r2SCAN run on Bi₂PbAl₉Sb₇Te [No. 160] finished: elastic shear modulus = 29 GPa, Young's modulus E = 73 GPa
r2SCAN run on bridgmanite (MgSiO₃) [No. 62] finished: elastic shear modulus = 177 GPa, Young's modulus E = 432 GPa [experiment: shear modulus = 175 GPa (perovskite, 298 K); MgSiO3 (phase not stated): Young's modulus = 90 GPa (ceramic)]
r²SCAN+U run on VNbCa₂O₆ [No. 2] finished: elastic shear modulus = 91.8 GPa, Young's modulus E = 235 GPa, Poisson's ratio ν = 0.28, calculated density = 4.54 g cm⁻³, K = 176 GPa, A^U = 0.18
r2SCAN run on AlIr₄Ca₂Si₃ [No. 115] finished: elastic shear modulus = 61.0 GPa, Young's modulus E = 163 GPa, Poisson's ratio ν = 0.33, calculated density = 9.42 g cm⁻³, K = 161 GPa, A^U = 0.18
r2SCAN run on Zn₂Pt₅Mg [No. 139] finished: elastic shear modulus = 68.9 GPa, Young's modulus E = 185 GPa, Poisson's ratio ν = 0.34, calculated density = 15.9 g cm⁻³, K = 199 GPa, A^U = 0.86
r2SCAN run on Cr₂PrSi₂C [No. 123] finished: elastic shear modulus = 100 GPa
r2SCAN run on RuWV₂ [No. 123] finished: elastic shear modulus = 115 GPa, Young's modulus E = 301 GPa, Poisson's ratio ν = 0.31, calculated density = 11.6 g cm⁻³, K = 268 GPa, A^U = 0.26
r2SCAN run on V₂Ti [No. 139] finished: elastic shear modulus = 52 GPa, Young's modulus E = 136 GPa
r²SCAN+rVV10 run on cubic K2PtBr6 [Fm-3m] finished: elastic shear modulus = 9.7 GPa, Young's modulus E = 25.1 GPa, Poisson's ratio ν = 0.29, calculated density = 4.67 g cm⁻³, K = 20.0 GPa, A^U = 0.49 [experiment: density = 4.66 g/cm³, bulk modulus = 15.2 GPa (Brillouin scattering / ultrasonics)]
r2SCAN run on Rb2Mg(CO3)2 [R-3m] finished: elastic shear modulus = 25.1 GPa, Young's modulus E = 65.4 GPa, Poisson's ratio ν = 0.30, calculated density = 3.63 g cm⁻³, K = 45.8 GPa, A^U = 3.2
r2SCAN run on Cu₂Li₄SbAsS₈ [No. 1] finished: elastic shear modulus = 19 GPa, Young's modulus E = 50 GPa
r²SCAN+rVV10 run on In2BiSe [I41/amd] finished: elastic shear modulus = 25.0 GPa, Young's modulus E = 65.1 GPa, Poisson's ratio ν = 0.30, calculated density = 7.85 g cm⁻³, K = 55.5 GPa, A^U = 1.1
r²SCAN+rVV10 run on ZnGaAlTeSe3 [P1] finished: elastic shear modulus = 26.1 GPa, Young's modulus E = 65.4 GPa, Poisson's ratio ν = 0.25, calculated density = 4.92 g cm⁻³, K = 43.8 GPa, A^U = 1.0
r2SCAN run on TaNiN₂ [No. 12] finished: elastic shear modulus = 62 GPa, Young's modulus E = 170 GPa
r2SCAN run on V₃Pb₂O₉ [No. 164] finished: elastic shear modulus = 106 GPa, Young's modulus E = 272 GPa
r2SCAN run on InZnLa [No. 194] finished: elastic shear modulus = 42.4 GPa, Young's modulus E = 103 GPa, Poisson's ratio ν = 0.21, calculated density = 6.78 g cm⁻³, K = 56.4 GPa, A^U = 0.68
r2SCAN run on Be₁₃Mg [No. 226] finished: elastic shear modulus = 107 GPa, Young's modulus E = 237 GPa, Poisson's ratio ν = 0.11, calculated density = 1.83 g cm⁻³, K = 102 GPa, A^U = 0.48 [experiment: density = 1.79 g/cm³ (298 K)]
r2SCAN run on Cr₂GeC [No. 166] finished: elastic shear modulus = 82 GPa, Young's modulus E = 204 GPa [experiment: Cr2GeC (P63/mmc): shear modulus = 80 GPa (ultrasound), Young's modulus = 200 GPa (polycrystal)]
r²SCAN+rVV10 run on Zr3BiTe [P21/m] finished: elastic shear modulus = 42.9 GPa, Young's modulus E = 109 GPa, Poisson's ratio ν = 0.27, calculated density = 8.25 g cm⁻³, K = 73.0 GPa, A^U = 0.98
r2SCAN run on InCu₂ [No. 227] finished: elastic shear modulus = 55.7 GPa, Young's modulus E = 145 GPa, Poisson's ratio ν = 0.30, calculated density = 9.17 g cm⁻³, K = 120 GPa, A^U = 0.07
r²SCAN+rVV10 run on K₂TeSe₃ [No. 14] finished: elastic shear modulus = 6.1 GPa, Young's modulus E = 15.9 GPa, Poisson's ratio ν = 0.30, calculated density = 3.55 g cm⁻³, K = 13.2 GPa, A^U = 4.0
r2SCAN run on IrSr₆Ba [No. 15] finished: elastic shear modulus = 7.1 GPa, Young's modulus E = 17.8 GPa, Poisson's ratio ν = 0.25, calculated density = 3.45 g cm⁻³, K = 11.8 GPa, A^U = 0.50
r2SCAN run on Fe₃MnSi₄ [No. 146] finished: elastic shear modulus = 115 GPa, Young's modulus E = 292 GPa
r²SCAN+U run on Cu₅O₁₀As₂ [No. 2] finished: elastic shear modulus = 45 GPa, Young's modulus E = 115 GPa
r2SCAN run on Hf₂GeC MAX phase finished: elastic shear modulus = 104 GPa, Young's modulus E = 258 GPa
r2SCAN run on LaRh3Al2 [P6/mmm] finished: elastic shear modulus = 73.7 GPa, Young's modulus E = 189 GPa, Poisson's ratio ν = 0.28, calculated density = 7.97 g cm⁻³, K = 146 GPa, A^U = 0.12
r2SCAN run on VCuS₃ [No. 62] finished: elastic shear modulus = 25.0 GPa, Young's modulus E = 64.4 GPa, Poisson's ratio ν = 0.29, calculated density = 3.88 g cm⁻³, K = 48.7 GPa, A^U = 1.1
r2SCAN run on Sn₄Cu₄Gd₃ [No. 71] finished: elastic shear modulus = 53.8 GPa, Young's modulus E = 134 GPa, Poisson's ratio ν = 0.24, calculated density = 8.67 g cm⁻³, K = 86.9 GPa, A^U = 0.09
r2SCAN run on Ca₈Ba [No. 139] finished: elastic shear modulus = 8.4 GPa, Young's modulus E = 21.4 GPa, Poisson's ratio ν = 0.28, calculated density = 1.86 g cm⁻³, K = 15.9 GPa, A^U = 2.5
r2SCAN run on Nb₃RuS₆ [No. 182] finished: elastic shear modulus = 83.6 GPa, Young's modulus E = 201 GPa, Poisson's ratio ν = 0.20, calculated density = 5.49 g cm⁻³, K = 113 GPa, A^U = 0.05
r2SCAN run on Ru₂WMg [No. 225] finished: elastic shear modulus = 127 GPa, Young's modulus E = 326 GPa, Poisson's ratio ν = 0.28, calculated density = 11.7 g cm⁻³, K = 246 GPa, A^U = 0.03
r2SCAN run on Sc₅YP₆ [No. 12] finished: elastic shear modulus = 67.7 GPa, Young's modulus E = 166 GPa, Poisson's ratio ν = 0.22, calculated density = 3.55 g cm⁻³, K = 99.6 GPa, A^U = 0.31